scheelite-type calcium molybdate (CaMoO4) / PET-OMAD-S (machine-learned potential) / lowest optical phonon frequency at Γ (imaginary shown as negative) 103.3 cm⁻¹ / average linear CTE at 300 K 14.50 ppm/°C / Grüneisen parameter at 300 K 1.418 / heat capacity at constant pressure (300 K) 116.28 J/(mol K) / standard entropy at 298.15 K 124.98 J/(mol K) [measured: linear thermal expansion coefficient = 15.9 10⁻⁶/K (scheelite, polycrystal, 298 to 1123 K, dilatometry), Grüneisen parameter = 0.884 (293 K, Hill average from single-crystal elastic constants), heat capacity = 114.3 J/(mol K) (298.15 K, low-temperature calorimetry), standard entropy = 122.6 J/(mol K) (single crystal, 298 K)]
hcp Ru (space group P63/mmc), at 1.5 GPa / DFT (PBEsol) / lowest optical phonon frequency at Γ (imaginary shown as negative) 197.6 cm⁻¹ / average linear CTE at 300 K 5.633 ppm/°C / CTE perpendicular to c at 300 K 5.061 ppm/°C / α_c at 300 K 6.777 ppm/°C / Grüneisen parameter at 300 K 2.045 / heat capacity at constant pressure (300 K) 23.73 J/(mol K) [measured: Ru (hcp, P63/mmc) at ambient pressure: linear thermal expansion coefficient = 6.4 10⁻⁶/K, linear thermal expansion coefficient = 6.7 10⁻⁶/K (in the basal plane, 300 K); Ru (hexagonal, P63/mmc) at ambient pressure: linear thermal expansion coefficient = 8.8 10⁻⁶/K (along c, 323 K), heat capacity = 25.3 J/(mol K)]